{"compound": "intermetallic Mg₃Zn", "space_group": "Cmcm, No. 63", "method": "r²SCAN", "remark": "metallic, and in good metals electrons carry most of the heat", "ratio of bulk to shear moduli (K/G)": 1.71, "longitudinal sound velocity vL [km/s]": 5.39, "S-wave velocity VS [km/s]": 3.09, "average acoustic velocity [km/s]": 3.43, "Debye temperature (ΘD) [K]": 377, "minimum lattice thermal conductivity [W m-1 K-1]": 0.87}
{"compound": "SrV3O7", "space_group": "Pnma", "system": "(100) surface, ending in 2 O over O, from the bulk band edges", "method": "r2SCAN+U", "VBM depth below vacuum [eV]": 5.19}
{"compound": "anti-ThCr2Si2-type BiDy₂O₂", "method": "r²SCAN", "volume-normalized absorption cross section of a small nanosphere in water (400–700 nm) [μm²/μm³]": 28, "volume-normalized absorption cross section of a small nanosphere in water (700–1350 nm) [μm²/μm³]": 2.8}
{"compound": "intermetallic NiCu₂", "space_group": "Cmmm, No. 65", "method": "AM05", "theoretical energy band gap [eV]": 0.00}
{"compound": "KTlSe (potassium thallium selenide)", "space_group": "P2₁/m, No. 11", "method": "r2SCAN+rVV10", "CBM effective mass [m_e]": 0.42}
{"compound": "Rb₂ZrBr₆ (rubidium zirconium bromide)", "space_group": "Fm3̄m, No. 225", "method": "r²SCAN", "formation energy [eV per atom]": -2.00}
{"compound": "CsGaBiH", "space_group": "P3m1", "method": "HSE", "theoretical smallest direct band-gap energy Eg,dir [eV]": 0.34, "theoretical band gap including spin-orbit coupling [eV]": 0.00}
{"compound": "Li₃CrH₆ (lithium chromium hydride)", "space_group": "R3̄c, No. 167", "method": "r²SCAN", "density-of-states mass of conduction electrons [m_e]": 3.3, "CB effective density of states at 300 K [cm⁻³]": 1.5e+20, "energy difference from the first conduction band to the next with the same spin [eV]": 0.11, "density-of-states mass md* for holes [m_e]": 28, "effective density of states at the valence band edge at 300 K [cm⁻³]": 3.7e+21, "E(VB) − E(VB−1) in the spin channel of the valence-band maximum [eV]": 0.00}
{"compound": "intermetallic VCoGa", "space_group": "P6₃/mmc, No. 194", "method": "r²SCAN", "ε2^inter(0.5 eV)": 60, "ε2^inter(0.75 eV)": 72, "ε2^inter(1 eV)": 56, "ε2^inter(1.25 eV)": 42, "ε2^inter(1.5 eV)": 37, "ε2^inter(2 eV)": 21}
{"compound": "Ba₅Si₃ (barium silicide)", "space_group": "P4/ncc, No. 130", "method": "r²SCAN", "volume [A^3/atom]": 37.5, "measured": "volume 36.84 Å³/atom (298 K, diffraction)"}
{"compound": "HfO2", "space_group": "P42/nmc", "system": "Ni on Hf's site", "method": "HSE", "remark": "further charges may be stable", "charge-state transition level (−/2−) referenced to the VBM [eV]": 1.64, "charge-state transition level (−/2−) under the CBM [eV]": 4.72, "charge-state transition level (2−/3−) referenced to the VBM [eV]": 4.72, "charge-state transition level (2−/3−) under the CBM [eV]": 1.64, "charge-state transition level (3−/4−) referenced to the VBM [eV]": 5.46, "charge-state transition level (3−/4−) under the CBM [eV]": 0.91}
{"compound": "intermetallic Ca₆InAl₂", "space_group": "Immm, No. 71", "method": "r²SCAN", "ωp [eV]": 2.27, "√⟨v_F²⟩ [×10⁵ m/s]": 3.20, "bulk resistivity × electron mean free path [×10⁻¹⁶ Ω m²]": 34.2, "minimum plasma frequency [eV]": 1.42, "plasma frequency along the direction where it is highest [eV]": 2.60, "best-axis ρλ [×10⁻¹⁶ Ω m²]": 24.7}
{"compound": "Al₂Cu₂TeSe₃", "space_group": "C2, No. 5", "system": "Se vacancy defect, on the 4c site with fractional coordinates (0.25, 0.26, 0.75)", "method": "r2SCAN with HSE06 band edges", "remark": "further charges may be stable", "zero-phonon line for hole capture in charge state -1 [eV]": 1.43, "relaxation energy for hole capture in charge state -1 [eV]": 0.19, "mean phonon energy Eph for capture of a hole by the -1 charge state [meV]": 25, "lower bound to the Huang-Rhys S factor for hole capture at a centre in charge state -1": 7.5, "classical activation energy for non-radiative capture of a hole by the defect with charge -1 [eV]": 2.07, "Eem (radiative h⁺ capture, initial charge -1) [eV]": 1.24}
{"compound": "C18H14O2Se2", "space_group": "P-1", "system": "on the lattice of C18H14O2S2", "method": "rVV10", "hole eff. mass (directional harmonic avg.) [m_e]": 1.373}
{"compound": "RbNaTiS₃ (rubidium sodium titanium sulfide)", "space_group": "Cmcm, No. 63", "method": "r2SCAN+rVV10 shifted to the HSE06 gap", "theoretical absorption threshold measured from the band-gap energy [eV]": 0.20, "direct optical absorption onset E_onset at 10 μm⁻¹ [eV]": 2.69, "α_direct at λ = 589 nm [per μm]": 0.00, "limiting efficiency of a 0.5-micrometre-thick solar cell based on the direct absorption spectrum [%]": 12.3}
{"compound": "La₃W₂N₆ (lanthanum tungsten nitride)", "space_group": "I4/mmm, No. 139", "method": "r²SCAN", "volume-normalized absorption cross section of a small nanosphere in water (400–700 nm) [μm²/μm³]": 8.1, "volume-normalized absorption cross section of a small nanosphere in water (700–1350 nm) [μm²/μm³]": 19}